Measured properties

- LiMn2O4 (Fd-3m, 56 atoms per cell, powder X-ray diffraction): cell volume V (measured) 560.1 Å³, or 10.00 Å³ per atom
- CaNiGeH (P4/nmm, 8 atoms per cell, diffraction): cell volume V (measured) 124.1 Å³, or 15.52 Å³ per atom
- Co3O4 (spinel, Fd-3m, 56 atoms per cell): cell volume V (measured) 528.7 Å³, or 9.44 Å³ per atom
- Cs2SiF6 (K2PtCl6 type, Fm-3m, 36 atoms per cell): cell volume V (measured) 700.2 Å³, or 19.45 Å³ per atom
- Ca3Fe2(SiO4)3 (andradite, Ia-3d, 160 atoms per cell): cell volume V (measured) 1754 Å³, or 10.96 Å³ per atom
- K2SeBr6 (K2PtCl6 type, Fm-3m, 36 atoms per cell): cell volume V (measured) 1112 Å³, or 30.89 Å³ per atom
- Cs2KCoF6 (Fm-3m, 40 atoms per cell, powder, X-ray diffraction): cell volume V (measured) 721.7 Å³, or 18.04 Å³ per atom
- FeCuO2 (R-3m, hexagonal axes, 12 atoms per cell, diffraction): cell volume V (measured) 135.7 Å³, or 11.31 Å³ per atom
- BiBr (C2/m, 32 atoms per cell, diffraction): cell volume V (measured) 1085 Å³, or 33.90 Å³ per atom
- CaO (lime, cubic, Fm-3m, Z = 4): cell volume V (measured) 110.5 Å³, or 13.82 Å³ per atom
- Ca4Mn3B3CO15 (P63, 52 atoms per cell, diffraction): cell volume V (measured) 572.7 Å³, or 11.01 Å³ per atom
- H10C4O11 (Pnma, 100 atoms per cell, 297 K, diffraction): cell volume V (measured) 956.6 Å³, or 9.57 Å³ per atom
- BaNd2MnS5 (I4/mcm, Z = 4, diffraction): cell volume V (measured) 851 Å³, or 23.64 Å³ per atom
- BaCo2Al9 (P6/mmm, Z = 1, powder XRD): cell volume V (measured) 215.5 Å³, or 17.96 Å³ per atom
- Pb2CO4 (P212121, Z = 4, diffraction): cell volume V (measured) 432.1 Å³, or 15.43 Å³ per atom
- CuSbS2 (Pnma, Z = 4, diffraction): cell volume V (measured) 331.2 Å³, or 20.70 Å³ per atom
- NiBi (NiAs type, P63/mmc, Z = 2, 55 at% Ni): cell volume V (measured) 76.61 Å³, or 19.15 Å³ per atom
- TiTe2 (CdI2 type, P-3m1, Z = 1): cell volume V (measured) 79.83 Å³, or 26.61 Å³ per atom
- C10H11BrO (P21, Z = 2, 100 K, diffraction): cell volume V (measured) 453.6 Å³, or 9.86 Å³ per atom
- Pt (fcc, Fm-3m, 4 atoms per cell, 298 K): cell volume V (measured) 60.74 Å³, or 15.19 Å³ per atom
- PbWO4 (P21/c, 24 atoms per cell, diffraction): cell volume V (measured) 357.5 Å³, or 14.89 Å³ per atom
- Tl2Se3O9 (P21/c, 56 atoms per cell, 120 K, diffraction): cell volume V (measured) 853.1 Å³, or 15.23 Å³ per atom
- Al (Fm-3m, 4 atoms per cell): cell volume V (measured) 66.43 Å³, or 16.61 Å³ per atom
- Rb3Bi (BiF3 type, Fm-3m, 16 atoms per cell, high-temperature phase, above 503 K): cell volume V (measured) 724.2 Å³, or 45.26 Å³ per atom